Task: estimate the HSE06 hybrid DFT result for Hf2NbHS6 [R3m, no. 160].
Answer: calculated energy band gap 1.54 eV

Task: estimate the G0W0 with spin-orbit coupling result for lead metavanadate [C2/m, no. 12].
Answer: calculated energy band gap 3.21 eV
As measured, PbV2O6 (Pnma) has a band gap of 2.6 eV.

Q: What does an optimally tuned hybrid with spin-orbit coupling give for thortveitite-type magnesium pyroarsenate?
A: The calculated energy band gap is 7.20 eV.

Q: What does DFT (PBEsol) give for TlAlMo2O8 [P-3m1]?
A: The calculated energy band gap is 3.95 eV.